[r2SCAN] Sc₃Ge₂ in P4/mbm: ω_p (E ∥ a) = 3.5 eV, plasma frequency ω_p along c = 1.8 eV
[r2SCAN] La₈Sn₂Si in C2/m: density = 6.46 g/cm^3
[HSE06] Gd₃NSe₃ in Pnma: calculated direct gap E_g^dir = 1.86 eV
[r2SCAN+rVV10] LaMgSb2 in P4/nmm: net spin magnetisation including spin-orbit coupling = 0.37 μB per formula unit
[r2SCAN] Pd₈Zn₃As₂ in Cmmm: mean atomic volume = 16 Å³ per atom
[PBEsol] ordered In₀.₄Ga₀.₆P₀.₄As₀.₆ in Imm2, +2% isotropic strain within the (001) plane: wavenumber of the lowest-lying optical phonon at the Brillouin zone centre (negative if imaginary) = 49.22 cm⁻¹
[r2SCAN+U] AlV₂F₉ in P-3m1: energy above hull (E_hull) = 24 meV/atom, density = 3.07 g/cm^3
[r2SCAN] (111) rock salt HoS surface, Ho termination above S: E_vac − E_F = 3.9 eV
[r2SCAN] NdCu₉Sn₄ in I4/mcm: occupation n_5p per Sn atom = 3.3, occupied Sn 5p band center relative to the Fermi level = -3.92 eV
[PBEsol ΔSCF, scaled to measurement] Y₃Sc₂Al₃O₁₂ garnet: estimated lowest 4f→5d absorption energy of Ce³⁺ = 2.76 eV
[r2SCAN] Mg3ZnO4 in R-3m: Frohlich constant for electrons = 1.79, polaronic binding energy of a conduction electron = 145 meV, effective mass of the electron polaron = 0.53 m0, Fröhlich α (holes) = 4.89, hole polaron stabilization energy = 419 meV, mean energy of the longitudinal polar phonons = 79 meV
[HSE06] MnAsO4 in Pnma: calculated direct gap E_g^dir = 2.97 eV
[r2SCAN] wurtzite-derived ZnSiN₂: net magnetization = 0.0 μB per atom
[PBEsol] Ni7Cu3 in C2/m: bulk modulus = 212 GPa
[HSE06] NaGeBO₃ in P6₃ (remark: without LO-TO splitting): highest-frequency Γ mode without LO–TO splitting = 1249 cm⁻¹
[r2SCAN+rVV10] Cs₂PbBr₃Cl in Immm: V_zz at the Cl nucleus = 7.90 ×10²¹ V/m², EFG asymmetry parameter η at the Cl site = 0.22, magnitude of e²qQ/h at the Cl site = 15.6 MHz, Cl NQR frequency ν_NQR (highest line) = 7.86 MHz
[r2SCAN with spin–orbit coupling] 3R-Lu₂CCl₂, positive charge carriers (holes) (remark: The undoped crystal's own electrons and holes change the coefficient by 10 μV/K or more up to 10¹⁹ per cm³ at 900 K, and the second set's often at heavier doping and lower temperature too. Those values hang on the gap, and on giving electrons and holes the same relaxation time. r2SCAN usually makes a gap too narrow. HSE06 gives these bands a gap of 1.68 eV): maximum power factor per unit relaxation time (PF/τ) at room temperature = 26 ×10¹⁰ W/(m K² s), maximum power factor per unit relaxation time (PF/τ) at 600 K = 65 ×10¹⁰ W/(m K² s), maximum power factor per unit relaxation time (PF/τ) at 900 K = 80 ×10¹⁰ W/(m K² s)
[r2SCAN] BiRuO₃(OH)₂ in Cc: calculated E_gap = 0.6 eV
[r2SCAN] Sc₄ZnGeC₂ in P-6m2: unscreened Drude ħω_p = 3.87 eV, lowest of the three principal unscreened plasma energies = 0.70 eV, lowest bulk plasmon energy = 13.09 eV, plasmonic FOM (−Re ε/Im ε) at 633 nm = 0.03, solar absorptivity of the opaque material = 48 %, T_vis of a 10 nm film = 32 %
[HISS+SOC] (100) CsKPdH₄ surface in I-4m2, 9.1 Å thin film: surface EA = 1.5 eV
[r2SCAN+rVV10 shifted to the HSE06 gap] KInI₂ in P4/mmm: calculated excess of the optical onset over the energy gap = 0.09 eV, direct absorption onset at α = 10 μm⁻¹ = 2.77 eV, 589 nm absorption coefficient due to k-conserving transitions = 1.5 per μm, limiting efficiency of a 0.5-micrometre-thick solar cell based on the direct absorption spectrum = 21.3 %
[r2SCAN] Cu5In in C2/m: spectral width of the indefinite-permittivity range = 0.00 eV, average interband ε₂ between 800 and 2500 nm = 6.8
[r2SCAN] NaAgSe in Pnma: average Bader charge of Na = 0.85 e, average Bader charge of Ag = 0.18 e, average Bader charge of Se = -1.03 e
[r2SCAN] Y₄Pd₃Ga in Pmm2: bulk modulus = 83 GPa
[HSE06 with spin–orbit coupling] ZnMoN₂ in P6₃/mmc: undoped electrical conductivity over relaxation time at 600 K = 0.00062 ×10¹⁸ per Ω m s, undoped electrical conductivity over relaxation time at 900 K = 0.026 ×10¹⁸ per Ω m s
[r2SCAN] Pd₉Cu₂Te in P4/mmm: bare plasma frequency ω_pl = 3.66 eV, rms band velocity at the Fermi level = 2.73 ×10⁵ m/s, ρ_0 × λ = 12.1 ×10⁻¹⁶ Ω m², minimum plasma frequency = 3.55 eV, Drude plasma energy (maximum over directions) = 3.71 eV, ρ × λ (best axis) = 12.0 ×10⁻¹⁶ Ω m²
[r2SCAN+U shifted to the HSE06 gap] Mg₂FeTaO₆ in R3: static index of refraction (electronic only) = 2.03, high-frequency dielectric constant ε_∞ = 4.10, refractive index at a wavelength of 589 nm = 2.08, long-wavelength birefringence = 0.049, birefringence at a wavelength of 589 nm = 0.054, Abbe no. = 25
[PET-OMAD-S (machine-learned potential)] ordered In₀.₄Al₀.₆P in Cm, zinc substitutional on aluminum (Zn_Al) (site 2 of 3), sublattice concentration 1/9: ΔE_sub = 1.1 eV
[r2SCAN] BaSrVS₄ in P2₁/m: site-averaged V spin moment (incl. induced contributions) = 1 μ_B
[r2SCAN] TbMn₆Ge₆ in P6/mmm: net non-4f magnetic moment = 0.00 μB per formula unit
[v2-sregTM] RuNiAl₁₂ in Amm2, neutral aluminum-site vacancy (V_Al) (next to 10 Al and 1 Ru), supercell of 42 atoms: near-Fermi-level density of states (DOS, window half-width ≈ 0.4 eV) = 0.374 states/eV per atom
[PBEsol] Mg₄Zr₂AgAu₃Ga₄ in Pm: mean atomic volume = 19 Å³ per atom